## tin hexaselenohypodiphosphate [Pc]
r2SCAN+rVV10 results
volume per atom: 26.2 Å³ per atom
observed: Sn2P2Se6 (P21/c): volume = 25.25 Å³/atom (diffraction)